crystal  symmetry  system  method  result  observed
YRe4Si2(001) surface  P4_2/mnm  t_film = 4.1 Å  PBEsol  surface energy 3.03 J/m2  -
CaFeV(P2O7)2  P1  -  r2SCAN+U  magnetic moment 0.14 μB/atom  -
YBiO4  P2/c  bismuth antisite on the yttrium site (BiY)  r2SCAN with HSE06 band edges  unpaired electrons (charge +2) 0.00; unpaired electrons (charge +1) 1; unpaired electrons (charge 0) 0.00  -
NaScS2  R-3m  n-type carriers  HSE06+SOC  Seebeck coefficient at 300 K (doping 1e+18 per cm³) -565 μV/K; Seebeck coefficient at 300 K (doping 1e+19 per cm³) -368 μV/K; Seebeck coefficient at 300 K (doping 1e+20 per cm³) -182 μV/K; Seebeck coefficient at 300 K (doping 1e+21 per cm³) -54 μV/K  -
CuSF  P-1  -  r2SCAN  mean Bader charge (Cu) 0.98 e; mean Bader charge (S) -0.25 e; mean Bader charge (F) -0.74 e  -
RbCrS2  R3m  under biaxial strain of +2% in the (10-10) plane  MS-PBEl  magnetic moment 0.75 μB/atom  -
LaCuZrN2  P2_1/m  spin polarisation off  r2SCAN  density 7.24 g/cm³; cohesive energy 5.95 eV/atom; states at Fermi level 0.236 per eV per atom  -
selenium  R-3m  pressure: 8 GPa  r2SCAN+D3(BJ)  volume 21.5 Å³/atom  Se (P21/c) at ambient pressure: volume 30.28 Å³/atom (diffraction)